UH₂I₂Cl₂ [C2/m]
functional: r²SCAN+rVV10
mean Bader charge on uranium atoms: 2.15 e
mean Bader charge on hydrogen atoms: 0.00 e
mean Bader charge on iodine atoms: -0.51 e
mean Bader charge on chlorine atoms: -0.56 e

aluminum phosphate [P2₁]
functional: HSE
magnetic moment per atom: 0.00 μB per atom

TlCu₂TaS₄ [Ama2], hole-type charge carriers
functional: r²SCAN+SOC
maximum S²σ/τ at 300 K: 13 ×10¹⁰ W/(m K² s)
maximum S²σ/τ at 600 K: 24 ×10¹⁰ W/(m K² s)
maximum S²σ/τ at 900 K: 29 ×10¹⁰ W/(m K² s)

β-silicon nitride, oxygen–phosphorus complex (Oᵢ–P(Si))
functional: r²SCAN
E_bind for (P(Si)–Oᵢ)⁺ formed from P(Si)⁺ + Oᵢ⁰ (positive if bound): -0.13 eV
E_bind for (P(Si)–Oᵢ)⁰ formed from P(Si)⁺ + Oᵢ⁻ (positive if bound): 1.17 eV

Cu₃ZnTi₂₄Se₄₈I [Pm]
functional: r²SCAN+rVV10
exfoliation energy (E_exf): 23.0 meV/Å²

La₃Al₄Sn₂ [C2/m]
functional: r²SCAN
elastic stiffness C11: 122 GPa
elastic stiffness C12: 41.2 GPa
elastic stiffness C13: 23.6 GPa
elastic stiffness C22: 151 GPa
elastic stiffness C23: 38.6 GPa
elastic stiffness C33: 135 GPa

ScTiZnGa [F4̄3m]
functional: r²SCAN
max. atomic-sphere spin moment m_s: 1.03 μ_B

Cr₂Fe₃Ni₄ [C2/m]
functional: r²SCAN
remark: doubtful
mean density of states in a window of roughly ±0.2 eV centred on E_F: 0.816 states/eV per atom
spin polarization ratio near the Fermi energy: -43.47 %
largest single-site spin moment (m_max): 2.782 μ_B

BeP2 [C2/c]
functional: r²SCAN+rVV10
average volume per atom: 15.7 Å³/atom

Nb₂CuSi₂ [P4/mbm], spin-orbit: if heavy
functional: isotropic Eliashberg theory in r²SCAN
T_c from the isotropic Eliashberg equations using r2SCAN with any SOC correction applied: 10.7 K

hcp copper
functional: EAM (force field)
average volume per atom: 12.0 Å³/atom
measured: Cu (Fm-3m): volume = 11.50 Å³/atom (diffraction)

Sr₃Ga₂HfO₈ [P3̄m1]
functional: r²SCAN
average volume per atom: 14.3 Å³/atom

SrCa₂Al(110) [P4/mmm], film thickness 5.3 Å
functional: GGA-PBEsol
γ_surf: 0.54 J m-2

Ba₃Sr₂CaTe₆ [C2/m]
functional: r²SCAN+SOC
S_undoped(900 K): -301 uV/K

Mg₃RhCu₂ [P4/mmm]
functional: HSE
mean density of states in a window of roughly ±0.2 eV centred on E_F: 0.264 states/eV per atom

YMoO₃ [Pnma]
functional: r²SCAN
remark: not the ground state
average volume per atom: 12.3 Å³/atom

VTe₃ [Cmcm]
functional: r²SCAN+rVV10
volumetric mass density: 7.14 g/cm³
formation energy ΔE_cp relative to the most competing phases: 162 meV atom⁻¹
atomization energy per atom: 3.36 eV atom⁻¹
DOS at the Fermi level: 0.38 per eV per atom

AgCuGa₂O₄ [P6̄m2], free carriers (electrons)
functional: r²SCAN+SOC
remark: The undoped crystal's own electrons and holes change the coefficient by 10 μV/K or more up to 10¹⁸ per cm³ at 600 K and up to 10¹⁹ at 900 K, and the second set's often at heavier doping and lower temperature too. Those values hang on the gap, and on giving electrons and holes the same relaxation time. r2SCAN usually makes a gap too narrow. HSE06 gives these bands a gap of 1.64 eV
absolute Seebeck coefficient S(T = 300 K) at doping level N = 1e+18 cm⁻³: -400 uV/K
absolute Seebeck coefficient S(T = 300 K) at doping level N = 1e+19 cm⁻³: -210 uV/K
absolute Seebeck coefficient S(T = 300 K) at doping level N = 1e+20 cm⁻³: -67 uV/K

Ca₃AgAu₆Ge₄ [Imm2]
functional: r²SCAN
ε′(633 nm): -1.6
imaginary part of the relative permittivity at 633 nm: 21

AgGaSnTe₄ [I4̄]
functional: r²SCAN and r²SCAN+rVV10
remark: signs depend on the cell's orientation
electro-optic tensor element r41: -8.96 pm/V
electro-optic tensor element r63: -7.66 pm/V
electro-optic tensor element r51: 3.69 pm/V
electro-optic tensor element r13: 2.69 pm/V

LuCo₃ [R3̄m]
functional: rev-vdW-DF2
magnetic moment per atom: 0.90 μB per atom

ScNi₃Cu₂ [P6/mmm]
functional: r²SCAN
L* (CIELAB colour): 81
redness (a*): 3
colour coordinate b*: 9
C* value in CIELAB color space: 9

SrNpAs₂ [R3̄m]
functional: r²SCAN+rVV10
D(E_F): 0.32 per eV per atom

ordered InAs₀.₅P₀.₅ [P4̄m2], self-localized hole
functional: r²SCAN+rVV10
remark: no self-trapped carrier was found
energy gain upon self-trapping: 0.00 eV